First-principles data

- CaCN3H3 (P-6): HSE theoretical smallest direct gap 4.87 eV
- Au2CsLiTe2 (Cccm): HSE theoretical smallest direct gap 2.19 eV
- AgBa2Sb (Fm-3m): HSE theoretical smallest direct gap 0.93 eV
- Ba2GaNbO6 (P-3m1): r2SCANh theoretical smallest direct gap 4.42 eV, ρ 6.58 g/cm^3, ΔE vs. competing phases 15 meV atom⁻¹
- BaCu2Te2 (Pnma): HSE theoretical smallest direct gap 1.28 eV
- mercury(II) fluoride (HgF2) (Pnma): HSE theoretical smallest direct gap 2.66 eV
- ordered BiBr0.5Cl0.5 (C2/m): HSE theoretical smallest direct gap 0.69 eV
- half-Heusler GaLiSn: HSE theoretical smallest direct gap 0.43 eV
- Li5GeN3 (Cc): HSE theoretical smallest direct gap 3.98 eV
- Mg2N3Ta (Cmc21): HSE theoretical smallest direct gap 4.38 eV, ρ 5.71 g/cm^3, ΔE vs. competing phases 60 meV atom⁻¹
- CuSe2TeThTl (Cmcm): HSE theoretical smallest direct gap 2.13 eV, ρ 7.05 g/cm^3, ΔE vs. competing phases 3 meV atom⁻¹
- K2Be3Te4 (C222): HSE theoretical smallest direct gap 2.80 eV
- alpha-alane: r²SCAN theoretical smallest direct gap 3.13 eV [expt.: optical gap 3.72 eV (powder, UV-vis diffuse reflectance absorption edge)]
- AcCl6SnTl (P3): HSE theoretical smallest direct gap 4.11 eV
- AuCl2 (P-1): HSE theoretical smallest direct gap 1.75 eV
- BeLiN (P21/c): HSE theoretical smallest direct gap 4.44 eV
- GaNaTe2 (I4/mcm): HSE06+D3 theoretical smallest direct gap 0.91 eV, ρ 5.51 g/cm^3
- F11MnNaZr2 (C2/m): GGA-PBE theoretical smallest direct gap 2.94 eV
- triniobium octachloride (Nb3Cl8) (P3m1): HSE theoretical smallest direct gap 1.34 eV
- Cd4KP3 (Amm2): r²SCAN theoretical smallest direct gap 0.91 eV
- NiPSc (F-43m): HSE theoretical smallest direct gap 1.70 eV
- Sr2CeF8 (I-42m): HSE theoretical smallest direct gap 4.97 eV
- Se4Tl2Zn3 (Ibam): HSE theoretical smallest direct gap 2.02 eV
- BaB2O4 (P212121): r²SCAN theoretical smallest direct gap 5.53 eV
- Br6Cs2GaSb (Fm-3m): HSE theoretical smallest direct gap 0.26 eV
- gold cyanide (AuCN) (P6mm): r²SCAN theoretical smallest direct gap 1.89 eV
- As6Re4S3 (R3m): HSE theoretical smallest direct gap 0.47 eV
- cesium hexafluororhenate(IV) (Cs2ReF6) (P-3m1): HSE theoretical smallest direct gap 4.17 eV
- potassium fluoride (KF) (F-43m): r2SCANh theoretical smallest direct gap 6.92 eV, ρ 1.90 g/cm^3, ΔE vs. competing phases 132 meV atom⁻¹ [expt.: KF (Fm-3m): band gap 10.8 eV; KF (cubic, Fm-3m): density 2.48 g/cm³ (298 K)]
- CuF4Na (P21/c): r²SCAN theoretical smallest direct gap 1.24 eV
- CsLuSn2O6 (Cmcm): HSE theoretical smallest direct gap 4.58 eV
- CuGeInS4 (Imma): HSE theoretical smallest direct gap 0.97 eV